Simulation summary

| crystal | space group | system | theory | result | experiment |
|---|---|---|---|---|---|
| ordered Si₀.₅Ge₀.₅ | P3̄m1 | - | PET-OMAD-S (machine-learned potential) | minimum optical phonon frequency ω_min at the Γ point (imaginary modes negative) 74.56 cm^-1; mean linear thermal expansivity at 300 K 3.455 ×10⁻⁶ K⁻¹; in-plane (⊥ c) coefficient of linear thermal expansion at 300 K 4.947 ×10⁻⁶ K⁻¹; c-axis coefficient of thermal expansion (CTE) at 300 K 0.471 ×10⁻⁶ K⁻¹; overall Grueneisen parameter (T = 300 K) 0.465; heat capacity C_p at 300 K 21.74 J/(mol K) | - |
| Ga₂BP₃ | P3m1 | - | PET-OMAD-S (machine-learned potential) | minimum optical phonon frequency ω_min at the Γ point (imaginary modes negative) 73.38 cm^-1; mean linear thermal expansivity at 300 K 4.260 ×10⁻⁶ K⁻¹; in-plane (⊥ c) coefficient of linear thermal expansion at 300 K 5.240 ×10⁻⁶ K⁻¹; c-axis coefficient of thermal expansion (CTE) at 300 K 2.301 ×10⁻⁶ K⁻¹; overall Grueneisen parameter (T = 300 K) 0.629; heat capacity C_p at 300 K 122.16 J/(mol K) | - |
| BeCu₂SiS₄ | I4̄2m | - | PET-OMAD-S (machine-learned potential) | minimum optical phonon frequency ω_min at the Γ point (imaginary modes negative) 114.2 cm^-1; mean linear thermal expansivity at 300 K 6.527 ×10⁻⁶ K⁻¹; overall Grueneisen parameter (T = 300 K) 0.852; heat capacity C_p at 300 K 168.24 J/(mol K); entropy S at T = 298.15 K 193.20 J/(mol K) | - |
| VW | Fd3̄m | - | DFT-PBEsol | minimum optical phonon frequency ω_min at the Γ point (imaginary modes negative) 193.2 cm^-1; mean linear thermal expansivity at 300 K 5.659 ×10⁻⁶ K⁻¹; overall Grueneisen parameter (T = 300 K) 1.626; heat capacity C_p at 300 K 47.40 J/(mol K); entropy S at T = 298.15 K 57.34 J/(mol K) | - |
| carbon dioxide (CO2) | P4₃2₁2 | - | PET-OMAD-S (machine-learned potential) | minimum optical phonon frequency ω_min at the Γ point (imaginary modes negative) 166.5 cm^-1; mean linear thermal expansivity at 300 K 6.897 ×10⁻⁶ K⁻¹; overall Grueneisen parameter (T = 300 K) 1.060; heat capacity C_p at 300 K 35.25 J/(mol K); entropy S at T = 298.15 K 23.439 J/(mol K) | - |
| Mg₆In₂N | Fm3̄m | - | PET-OMAD-S (machine-learned potential) | minimum optical phonon frequency ω_min at the Γ point (imaginary modes negative) 85.61 cm^-1; mean linear thermal expansivity at 300 K 20.24 ×10⁻⁶ K⁻¹; overall Grueneisen parameter (T = 300 K) 1.531; heat capacity C_p at 300 K 210.69 J/(mol K); entropy S at T = 298.15 K 274.68 J/(mol K) | - |
| ordered Ge₀.₂₅Si₀.₇₅O₂ | C2/m | - | DFT (r2SCAN) | minimum optical phonon frequency ω_min at the Γ point (imaginary modes negative) 216.7 cm^-1; mean linear thermal expansivity at 300 K 4.152 ×10⁻⁶ K⁻¹; overall Grueneisen parameter (T = 300 K) 1.229; heat capacity C_p at 300 K 43.59 J/(mol K); entropy S at T = 298.15 K 26.976 J/(mol K) | - |
| pyrite-type RuS2 | Pa-3 | - | PET-OMAD-S (machine-learned potential) | minimum optical phonon frequency ω_min at the Γ point (imaginary modes negative) 169.3 cm^-1; mean linear thermal expansivity at 300 K 6.672 ×10⁻⁶ K⁻¹; overall Grueneisen parameter (T = 300 K) 1.462; heat capacity C_p at 300 K 63.15 J/(mol K); entropy S at T = 298.15 K 57.99 J/(mol K) | heat capacity 14.861 cal/(mol K) (298 K), standard entropy 56.04 J/(mol K) (powder, 298.15 K, adiabatic calorimetry) |
| MgTaCu₂ | Fm3̄m | - | PET-OMAD-S (machine-learned potential) | minimum optical phonon frequency ω_min at the Γ point (imaginary modes negative) 131.9 cm^-1; mean linear thermal expansivity at 300 K 11.84 ×10⁻⁶ K⁻¹; overall Grueneisen parameter (T = 300 K) 1.774; heat capacity C_p at 300 K 95.28 J/(mol K); entropy S at T = 298.15 K 136.88 J/(mol K) | - |
| TiTaWAl | F-43m | - | DFT (r2SCAN) | minimum optical phonon frequency ω_min at the Γ point (imaginary modes negative) 154.3 cm^-1; mean linear thermal expansivity at 300 K 6.216 ×10⁻⁶ K⁻¹; overall Grueneisen parameter (T = 300 K) 1.510; heat capacity C_p at 300 K 93.40 J/(mol K); entropy S at T = 298.15 K 119.84 J/(mol K) | - |
| PtIr₂ | P3̄m1 | - | DFT (r2SCAN) | minimum optical phonon frequency ω_min at the Γ point (imaginary modes negative) 74.36 cm^-1; mean linear thermal expansivity at 300 K 7.223 ×10⁻⁶ K⁻¹; in-plane (⊥ c) coefficient of linear thermal expansion at 300 K 7.270 ×10⁻⁶ K⁻¹; c-axis coefficient of thermal expansion (CTE) at 300 K 7.129 ×10⁻⁶ K⁻¹; overall Grueneisen parameter (T = 300 K) 2.592; heat capacity C_p at 300 K 75.72 J/(mol K) | - |
| Y4AsTe3 | Cmmm | - | DFT-PBEsol | minimum optical phonon frequency ω_min at the Γ point (imaginary modes negative) 51.00 cm^-1; mean linear thermal expansivity at 300 K 11.70 ×10⁻⁶ K⁻¹; overall Grueneisen parameter (T = 300 K) 1.630; heat capacity C_p at 300 K 198.32 J/(mol K); entropy S at T = 298.15 K 316.72 J/(mol K) | - |
| Ba₂MgAl₂As₄ | C2/m | - | PET-OMAD-S (machine-learned potential) | minimum optical phonon frequency ω_min at the Γ point (imaginary modes negative) 55.57 cm^-1; mean linear thermal expansivity at 300 K 16.36 ×10⁻⁶ K⁻¹; overall Grueneisen parameter (T = 300 K) 1.376; heat capacity C_p at 300 K 216.00 J/(mol K); entropy S at T = 298.15 K 333.90 J/(mol K) | - |
| Au₃TaSe₂Te₂ | Cmm2 | - | DFT-PBEsol | minimum optical phonon frequency ω_min at the Γ point (imaginary modes negative) 34.93 cm^-1; mean linear thermal expansivity at 300 K 9.189 ×10⁻⁶ K⁻¹; overall Grueneisen parameter (T = 300 K) 0.653; heat capacity C_p at 300 K 194.00 J/(mol K); entropy S at T = 298.15 K 358.96 J/(mol K) | - |
| NiAu₂Zn | P4/mmm | - | PET-OMAD-S (machine-learned potential) | minimum optical phonon frequency ω_min at the Γ point (imaginary modes negative) 76.46 cm^-1; mean linear thermal expansivity at 300 K 13.49 ×10⁻⁶ K⁻¹; overall Grueneisen parameter (T = 300 K) 2.301; heat capacity C_p at 300 K 99.20 J/(mol K); entropy S at T = 298.15 K 161.76 J/(mol K) | - |
| zirconium disulfide (ZrS2) | P2₁/m | - | DFT (r2SCAN) | minimum optical phonon frequency ω_min at the Γ point (imaginary modes negative) 112.2 cm^-1; mean linear thermal expansivity at 300 K 8.809 ×10⁻⁶ K⁻¹; overall Grueneisen parameter (T = 300 K) 1.170; heat capacity C_p at 300 K 67.74 J/(mol K); entropy S at T = 298.15 K 79.68 J/(mol K) | ZrS2 (P-3m1): linear thermal expansion coefficient 11.7 10⁻⁶/K (300 to 1273 K), heat capacity 68.8 J/(mol K) (298 K), standard entropy 18.7 cal/(mol K) (298 K) |
| Hg2Cd2SeTe3 | Fmm2 | - | DFT-PBEsol | minimum optical phonon frequency ω_min at the Γ point (imaginary modes negative) 24.79 cm^-1; mean linear thermal expansivity at 300 K 4.424 ×10⁻⁶ K⁻¹; overall Grueneisen parameter (T = 300 K) 0.473; heat capacity C_p at 300 K 195.28 J/(mol K); entropy S at T = 298.15 K 396.48 J/(mol K) | - |
| HfSe | P6̄m2 | - | DFT (r2SCAN) | minimum optical phonon frequency ω_min at the Γ point (imaginary modes negative) 210.4 cm^-1; mean linear thermal expansivity at 300 K 7.758 ×10⁻⁶ K⁻¹; overall Grueneisen parameter (T = 300 K) 1.572; heat capacity C_p at 300 K 47.82 J/(mol K); entropy S at T = 298.15 K 65.98 J/(mol K) | - |
| delafossite PdCoO2 | R-3m | - | DFT (r2SCAN) | minimum optical phonon frequency ω_min at the Γ point (imaginary modes negative) 162.8 cm^-1; mean linear thermal expansivity at 300 K 5.823 ×10⁻⁶ K⁻¹; in-plane (⊥ c) coefficient of linear thermal expansion at 300 K 6.837 ×10⁻⁶ K⁻¹; c-axis coefficient of thermal expansion (CTE) at 300 K 3.794 ×10⁻⁶ K⁻¹; overall Grueneisen parameter (T = 300 K) 1.369; heat capacity C_p at 300 K 71.08 J/(mol K) | - |
| TiIrSi | Pnma | - | DFT (r2SCAN) | minimum optical phonon frequency ω_min at the Γ point (imaginary modes negative) 87.03 cm^-1; mean linear thermal expansivity at 300 K 7.120 ×10⁻⁶ K⁻¹; overall Grueneisen parameter (T = 300 K) 1.869; heat capacity C_p at 300 K 68.19 J/(mol K); entropy S at T = 298.15 K 81.42 J/(mol K) | - |
| germanium (Ge) | P4₃2₁2 | - | DFT-PBEsol | minimum optical phonon frequency ω_min at the Γ point (imaginary modes negative) 49.99 cm^-1; mean linear thermal expansivity at 300 K 6.498 ×10⁻⁶ K⁻¹; overall Grueneisen parameter (T = 300 K) 0.591; heat capacity C_p at 300 K 23.50 J/(mol K); entropy S at T = 298.15 K 34.86 J/(mol K) | Ge (Fd-3m): linear thermal expansion coefficient 5.92 10⁻⁶/K (300 K), Grüneisen parameter 0.76 (high-temperature value, thermal expansion); Ge (cubic, Fd-3m): heat capacity 23.4 J/(mol K) (single crystal); Ge (phase not stated): standard entropy 7.432 cal/(mol K) (298 K, crystalline) |
| ordered BeSe₀.₅Te₀.₅ | I4̄2d | - | DFT (r2SCAN) | minimum optical phonon frequency ω_min at the Γ point (imaginary modes negative) 116.7 cm^-1; mean linear thermal expansivity at 300 K 7.373 ×10⁻⁶ K⁻¹; overall Grueneisen parameter (T = 300 K) 0.895; heat capacity C_p at 300 K 40.94 J/(mol K); entropy S at T = 298.15 K 47.96 J/(mol K) | - |
| CuAl₃ | Pm3̄n | - | DFT-PBEsol | minimum optical phonon frequency ω_min at the Γ point (imaginary modes negative) 54.70 cm^-1; mean linear thermal expansivity at 300 K 28.10 ×10⁻⁶ K⁻¹; overall Grueneisen parameter (T = 300 K) 3.114; heat capacity C_p at 300 K 100.32 J/(mol K); entropy S at T = 298.15 K 141.08 J/(mol K) | - |
| Ni2WCu | P4/mmm | - | DFT-PBEsol | minimum optical phonon frequency ω_min at the Γ point (imaginary modes negative) 136.0 cm^-1; mean linear thermal expansivity at 300 K 9.052 ×10⁻⁶ K⁻¹; overall Grueneisen parameter (T = 300 K) 1.863; heat capacity C_p at 300 K 96.24 J/(mol K); entropy S at T = 298.15 K 123.84 J/(mol K) | - |
| YInAl2N4 | I-4 | - | DFT (r2SCAN) | minimum optical phonon frequency ω_min at the Γ point (imaginary modes negative) 169.4 cm^-1; mean linear thermal expansivity at 300 K 3.036 ×10⁻⁶ K⁻¹; overall Grueneisen parameter (T = 300 K) 0.656; heat capacity C_p at 300 K 140.96 J/(mol K); entropy S at T = 298.15 K 128.96 J/(mol K) | - |
| ordered Ga₀.₂Al₀.₈As | I4̄m2 | - | DFT-PBEsol | minimum optical phonon frequency ω_min at the Γ point (imaginary modes negative) 63.91 cm^-1; average high-frequency dielectric constant 10.34; mean linear thermal expansivity at 300 K 3.622 ×10⁻⁶ K⁻¹; overall Grueneisen parameter (T = 300 K) 0.481; heat capacity C_p at 300 K 44.66 J/(mol K); entropy S at T = 298.15 K 59.04 J/(mol K) | - |
| hexagonal molybdenum disilicide (MoSi2) | - | - | DFT (r2SCAN) | minimum optical phonon frequency ω_min at the Γ point (imaginary modes negative) 199.3 cm^-1; mean linear thermal expansivity at 300 K 6.901 ×10⁻⁶ K⁻¹; in-plane (⊥ c) coefficient of linear thermal expansion at 300 K 7.663 ×10⁻⁶ K⁻¹; c-axis coefficient of thermal expansion (CTE) at 300 K 5.378 ×10⁻⁶ K⁻¹; overall Grueneisen parameter (T = 300 K) 1.750; heat capacity C_p at 300 K 63.81 J/(mol K) | MoSi2 (C11b, I4/mmm): linear thermal expansion coefficient 9.4 10⁻⁶/K (single crystal, along c, 300 K); MoSi2 (I4/mmm): linear thermal expansion coefficient 8.51 10⁻⁶/K (298 to 1273 K), heat capacity 66.93 J/(mol K) (polycrystal, 295 K); MoSi2 (tetragonal, I4/mmm): linear thermal expansion coefficient 8.25 10⁻⁶/K (in the basal plane, 293 to 1343 K) |
| tellurium trioxide (TeO3) | R3̄c | P = 2 GPa | DFT (r2SCAN) | minimum optical phonon frequency ω_min at the Γ point (imaginary modes negative) 230.7 cm^-1; mean linear thermal expansivity at 300 K 6.632 ×10⁻⁶ K⁻¹; in-plane (⊥ c) coefficient of linear thermal expansion at 300 K 7.686 ×10⁻⁶ K⁻¹; c-axis coefficient of thermal expansion (CTE) at 300 K 4.526 ×10⁻⁶ K⁻¹; overall Grueneisen parameter (T = 300 K) 0.891; heat capacity C_p at 300 K 70.24 J/(mol K) | - |
| FeCoAl₂ | Fm3̄m | P = 10 GPa | DFT (r2SCAN) | minimum optical phonon frequency ω_min at the Γ point (imaginary modes negative) 280.8 cm^-1; mean linear thermal expansivity at 300 K 6.529 ×10⁻⁶ K⁻¹; overall Grueneisen parameter (T = 300 K) 1.457; heat capacity C_p at 300 K 84.96 J/(mol K); entropy S at T = 298.15 K 76.20 J/(mol K) | - |
| scheelite-type lutetium orthovanadate (LuVO4) | - | - | PET-OMAD-S (machine-learned potential) | minimum optical phonon frequency ω_min at the Γ point (imaginary modes negative) 96.06 cm^-1; mean linear thermal expansivity at 300 K 20.84 ×10⁻⁶ K⁻¹; overall Grueneisen parameter (T = 300 K) 2.544; heat capacity C_p at 300 K 121.02 J/(mol K); entropy S at T = 298.15 K 128.34 J/(mol K) | LuVO4 (zircon, I41/amd): linear thermal expansion coefficient 6.34 10⁻⁶/K (298 to 1273 K, average over axes, high-temperature XRD) |
| stannite Cu₂CdSiTe₄ | I4̄2m | - | DFT (r2SCAN) | minimum optical phonon frequency ω_min at the Γ point (imaginary modes negative) 45.24 cm^-1; mean linear thermal expansivity at 300 K 9.429 ×10⁻⁶ K⁻¹; overall Grueneisen parameter (T = 300 K) 1.063; heat capacity C_p at 300 K 191.84 J/(mol K); entropy S at T = 298.15 K 325.20 J/(mol K) | - |
| ordered In₀.₈Al₀.₂Sb | I4̄m2 | - | PET-OMAD-S (machine-learned potential) | minimum optical phonon frequency ω_min at the Γ point (imaginary modes negative) 36.36 cm^-1; mean linear thermal expansivity at 300 K 1.269 ×10⁻⁶ K⁻¹; overall Grueneisen parameter (T = 300 K) 0.141; heat capacity C_p at 300 K 47.86 J/(mol K); entropy S at T = 298.15 K 85.46 J/(mol K) | - |